Computed values

Calculations on an Y₂Cu₂In(100) slab in #127 (Y termination above Cu) with r2SCAN yield an electron work function of 3.10 eV.
Calculations on P-4m2 Ga2AsP(100) [zincblende (110)] on I-42d CuInSe2(110) with r2SCAN+rVV10 with HSE06 band edges yield a barrier height for holes going from the film to the substrate of 0.0466 eV and a barrier height for electrons going from the substrate to the film of 1.06 eV.
With HSE06, we obtain for the Nᵢ defect in MgGeN₂ in #122 a (+/2+) defect level above the top of the valence band of 0.73 eV, a (+/2+) defect level below the bottom of the conduction band of 3.22 eV, a (0/+) defect level above the top of the valence band of 1.67 eV, a (0/+) defect level below the bottom of the conduction band of 2.29 eV, a (−/0) defect level above the top of the valence band of 2.76 eV and a (−/0) defect level below the bottom of the conduction band of 1.20 eV.
With r2SCAN, we obtain for the O_C-S_C associate in 4H-SiC (remark: O_C–S_C(+4) may not be converged) a metastable (3+/4+) defect level above the top of the valence band of 0.62 eV.
Calculations on ErSeI in #59 with r2SCAN+rVV10 yield an rms vibrational amplitude of I in the a direction at 298 K of 0.115 Å, an rms vibrational amplitude of I in the b direction at 298 K of 0.192 Å and a root-mean-square displacement of iodine along the c axis at 298 K of 0.125 Å.
Calculations on the Pd 3d core level of MnP-type PdSi (reference: palladium, in space group 225) with r2SCAN yield a core-level binding energy referenced to the Fermi level of 337.61 eV, a core-level shift of 2.53 eV, a core-level shift excluding final-state screening of 1.90 eV and a core-hole screening contribution to the binding energy shift of 0.63 eV.
With PET-OMat-S (machine-learned potential), we obtain for Sr2Rh2Pd in Immm an isotropic shear modulus μ (Hill approximation) of 27.88 GPa, a polycrystalline Young's modulus (Hill) of 74.02 GPa, a ν_VRH of 0.328, a vL (polycrystal) of 3.956 km s⁻¹, a speed of sound (shear waves, polycrystal) of 2.003 km s⁻¹ and a θD from the mean sound velocity of 234.0 K.
With r2SCAN, we obtain for Ba₂Pd₃In₄Sn in #115 an unscreened Drude ħω_p of 3.68 eV, a minimum unscreened ħω_p over polarizations of 1.92 eV, a position of the lowest plasmon resonance of 10.80 eV, a localized surface plasmon resonance quality factor −ε1/ε2 at 633 nm of 0.79, a solar-weighted absorptance of an optically thick sample of 37 % and a luminous transmittance T_lum for a 10 nm thin film of 36 %.
Calculations on Sn₅S₂SeTe₂ in #166 (biaxially strained by +1.6% in the (0001) plane, cell otherwise fixed) with r2SCAN yield an average distance from each atom to its closest neighbor of 3.036 Å, a shortest Sn–neighbor distance in the first coordination shell of 2.969 Å and a longest Sn bond length in the first coordination shell of 3.184 Å.
Calculations on the Al_Si defect in Cu₂HgSiTeS₃ in #8 (defect formation energy minimized over growth conditions) with r2SCAN with HSE06 band edges (remark: further charges may be stable) yield a defect formation energy at the valence band maximum (q = -1) of 1.22 eV.
Calculations on MnPd₁₄Sb in #123 with r2SCAN yield a crystal density of 11.38 g/cm^3, an energy relative to the most stable decomposition products of 11 meV atom⁻¹, a cohesive energy of 4.16 eV atom⁻¹ and a density of states at the Fermi level of 1.01 per eV per atom.
Calculations on CuInTe2 in Pmn21 with HSE06 yield a volume per atom of 30.7 Å3/atom. In experiments on CuInTe2 (I-42d), the volume is 29.33 Å³/atom (diffraction).